Computed values

Formula & Symmetry & Case & observed & Method & Remark & Result \\
\hline
Ta$_{2}$VC$_{3}$ & P$\bar{3}$m1 & - & - & LDA & - & density of electronic states g(E) within roughly 0.2 eV on either side of the Fermi level 0.423 states/eV per atom \\
Ga$_{3}$Cu$_{3}$Se$_{4}$S$_{2}$ & C2 & - & - & HSE06 & - & computed lowest direct bandgap 1.50 eV; mass density 5.13 g/cm³ \\
RuPdSi2 & P4/mmm & - & - & PET-OMat-S (machine-learned potential) & - & formation energy -0.4 eV per atom \\
PbCaS$_{2}$ & I4$_{1}$/amd & - & - & r²SCAN & - & highest hole effective mass in any crystal direction 6.73 m_e; splitting between the top two valence bands at the VBM 0.19 eV; minimum interband spacing to the next-higher band over near-edge electron states 0.00 eV; closest approach in energy of the top valence band to the next lower band around the VBM 0.00 eV; r2SCAN mean effective mass m* of the heavier carrier type 0.28 m_e \\
cubic SrF$_{2}$ & - & at p = 12 GPa & - & GW (G0W0@PBE) & - & computed band-gap energy 10.9 eV \\
PtCrSe$_{4}$ & - & freestanding sheet & - & r²SCAN & - & largest single-site spin moment (m$_{max}$) 2.767 μ_B \\
MnLiTe$_{2}$ & P3m1 & - & - & r²SCAN & the magnetic order is undecided & total magnetic moment per atom 1.0 μB/atom \\
BaVS3 & P21/c & - & - & r²SCAN & - & maximum atomic magnetic moment μ$_{max}$ 1.72 μ_B; saturation magnetisation μ_0M_s 0.19 T; absolute spin polarisation at the Fermi level 100 %; energy by which FM order is favored over the best competing order 0.0 meV per magnetic atom \\
InZnEu & P6$_{3}$/mmc & - & InZnEu (alloy, Imma): saturation moment per atom = 2.333 μB (in a saturating field, 5 K, magnetisation) & r²SCAN & - & maximum atomic magnetic moment μ$_{max}$ 6.86 μ_B; saturation magnetisation μ_0M_s 1.10 T; absolute spin polarisation at the Fermi level 48 %; energy by which FM order is favored over the best competing order 6 meV per magnetic atom \\
CoNiF$_{6}$ & P$\bar{1}$ & - & - & r2SCAN+U fit to orders & - & magnon band width W$_{mag}$ (fit to spin configurations) 79 meV; paramagnetic Curie temperature θ$_{p}$ by total-energy mapping of magnetic orders -305 K; spin stiffness D (fit to magnetic orderings) 643 meV Å² \\
YRuCdH6 & F-43m & - & - & r²SCAN & - & Fermi-level DOS projected onto H s states 0.087 per eV per atom of any kind \\
NbSeSBr2 & P-1 & freestanding sheet, 1L nanosheet & - & PBE+D3(BJ) & - & surface ionisation energy 5.2 eV \\